Calculated properties

cubic potassium sodium cobalt hydride K2NaCoH6 (space group Fm-3m) / HSE06 / computed smallest valence-to-conduction band separation at the same k-point 4.04 eV / bandgap calculated with spin–orbit coupling (SOC) 3.99 eV
K2CeSc2Se6 (space group C2/m) / HSE06 / computed smallest valence-to-conduction band separation at the same k-point 2.03 eV / bandgap calculated with spin–orbit coupling (SOC) 1.75 eV / computed direct band gap with SOC 1.83 eV
orthorhombic Gd3Si2O8Br (space group Pnma) / HSE06 / computed smallest valence-to-conduction band separation at the same k-point 5.67 eV / bandgap calculated with spin–orbit coupling (SOC) 5.63 eV
monoclinic thallium yttrium titanium sulfide Tl2Y2TiS6 (space group C2/m) / HSE06 / computed smallest valence-to-conduction band separation at the same k-point 1.67 eV / bandgap calculated with spin–orbit coupling (SOC) 1.44 eV / computed direct band gap with SOC 1.64 eV
orthorhombic ZnF2·H2O (space group Cmcm) / HSE06 / computed smallest valence-to-conduction band separation at the same k-point 6.23 eV
tetragonal potassium sodium zinc fluoride KNa2Zn2F7 (space group I4/mmm) / r²SCAN / computed smallest valence-to-conduction band separation at the same k-point 5.95 eV
monoclinic TeSO4 (space group C2/c) / r²SCAN+rVV10 / computed smallest valence-to-conduction band separation at the same k-point 2.88 eV / bandgap calculated with spin–orbit coupling (SOC) 2.71 eV
trigonal bismuth gallium tungsten oxide BiGaWO6 (space group P-31c) / HSE06 / computed smallest valence-to-conduction band separation at the same k-point 2.78 eV / bandgap calculated with spin–orbit coupling (SOC) 2.34 eV / computed direct band gap with SOC 2.69 eV
tetragonal CaMgB4C4 (space group P4/nbm) / HSE06 / computed smallest valence-to-conduction band separation at the same k-point 1.84 eV
cubic cesium sodium yttrium iodide Cs2NaYI6 (space group Fm-3m) / r²SCAN+rVV10 / computed smallest valence-to-conduction band separation at the same k-point 3.53 eV / bandgap calculated with spin–orbit coupling (SOC) 3.31 eV; vs expt.: Cs2NaYI6 (P21/c): optical gap 3.65 eV (powder, diffuse reflectance)
monoclinic Sc2Te3 (scandium(III) telluride) (space group P21/m) / HSE06 / computed smallest valence-to-conduction band separation at the same k-point 0.93 eV / bandgap calculated with spin–orbit coupling (SOC) 0.55 eV / computed direct band gap with SOC 0.64 eV
monoclinic strontium tin sulfide Sr2SnS4 (space group P21/c) / HSE06 / computed smallest valence-to-conduction band separation at the same k-point 2.92 eV / bandgap calculated with spin–orbit coupling (SOC) 2.92 eV / computed direct band gap with SOC 2.92 eV
CsTlAg2Cl4 (space group I222) / HSE06 / computed smallest valence-to-conduction band separation at the same k-point 4.03 eV / bandgap calculated with spin–orbit coupling (SOC) 3.33 eV / computed direct band gap with SOC 3.71 eV
tetragonal thallium praseodymium molybdenum oxide TlPrMo2O8 (space group P4/nnc) / HSE06 (remark: 4f levels left out) / computed smallest valence-to-conduction band separation at the same k-point 4.64 eV / bandgap calculated with spin–orbit coupling (SOC) 4.58 eV / computed direct band gap with SOC 4.59 eV
Zr3SiO8 (space group P-43m) / HSE06 / computed smallest valence-to-conduction band separation at the same k-point 5.63 eV / bandgap calculated with spin–orbit coupling (SOC) 5.59 eV
rhombohedral potassium ruthenium hydride K4RuH6 (space group R-3c) / HSE06 / computed smallest valence-to-conduction band separation at the same k-point 2.27 eV / bandgap calculated with spin–orbit coupling (SOC) 2.21 eV
monoclinic rubidium thallium indium chloride RbTlInCl3 (space group C2/m) / HSE06 / computed smallest valence-to-conduction band separation at the same k-point 2.32 eV / bandgap calculated with spin–orbit coupling (SOC) 1.92 eV / computed direct band gap with SOC 2.24 eV
SmPtF7 (space group P21/c) / HSE06 (remark: 4f levels left out) / computed smallest valence-to-conduction band separation at the same k-point 4.70 eV / bandgap calculated with spin–orbit coupling (SOC) 4.49 eV / computed direct band gap with SOC 4.49 eV
cubic scandium aluminum oxide Sc3AlO6 (space group Ia-3) / HSE06 / computed smallest valence-to-conduction band separation at the same k-point 4.80 eV
CsPuTaO6 (space group Imma) / r²SCAN / computed smallest valence-to-conduction band separation at the same k-point 0.75 eV / bandgap calculated with spin–orbit coupling (SOC) 0.41 eV
Cs2CrIF6 (space group I4/mmm) / HSE06 / computed smallest valence-to-conduction band separation at the same k-point 3.07 eV / bandgap calculated with spin–orbit coupling (SOC) 3.05 eV
monoclinic indium aluminum phosphide InAl2P3 (space group Cc) / HSE06 / computed smallest valence-to-conduction band separation at the same k-point 2.51 eV / bandgap calculated with spin–orbit coupling (SOC) 2.30 eV
rhombohedral copper zinc scandium sulfide CuZnScS3 (space group R3m) / HSE06 / computed smallest valence-to-conduction band separation at the same k-point 2.56 eV
two-layer pseudowollastonite (calcium metasilicate) / HSE06 / computed smallest valence-to-conduction band separation at the same k-point 6.58 eV
monoclinic Cr2BrCl3 (space group Pm) / HSE06 / computed smallest valence-to-conduction band separation at the same k-point 3.20 eV
monoclinic Ba2SiS8O28 (space group P21/c) / r²SCAN / computed smallest valence-to-conduction band separation at the same k-point 5.94 eV
triclinic strontium bismuth vanadium oxide SrBi6V4O20 (space group P-1) / GW (G0W0 from r²SCAN) / computed smallest valence-to-conduction band separation at the same k-point 4.62 eV / QP renormalization factor Z_VBM 0.76 / CBM quasiparticle weight Z 0.75 / bandgap calculated with spin–orbit coupling (SOC) 4.37 eV / computed direct band gap with SOC 4.45 eV
cubic Nd3Sb5O12 (space group I-43m) / HSE06 (remark: 4f levels left out) / computed smallest valence-to-conduction band separation at the same k-point 4.28 eV / bandgap calculated with spin–orbit coupling (SOC) 4.26 eV / computed direct band gap with SOC 4.26 eV
tetragonal Tl5Br4F (space group I4/mmm) / HSE06 / computed smallest valence-to-conduction band separation at the same k-point 2.46 eV / bandgap calculated with spin–orbit coupling (SOC) 2.26 eV / computed direct band gap with SOC 2.26 eV
TaH6C2O2Br3 (space group P-1) / HSE06 / computed smallest valence-to-conduction band separation at the same k-point 3.63 eV / bandgap calculated with spin–orbit coupling (SOC) 3.51 eV / computed direct band gap with SOC 3.57 eV
tetragonal LiAgSO4 (space group I-4) / HSE06 / computed smallest valence-to-conduction band separation at the same k-point 5.28 eV / bandgap calculated with spin–orbit coupling (SOC) 4.63 eV
tetragonal Cs2K2SI2 (space group I4/mmm) / HSE06 / computed smallest valence-to-conduction band separation at the same k-point 2.52 eV / bandgap calculated with spin–orbit coupling (SOC) 2.49 eV / computed direct band gap with SOC 2.49 eV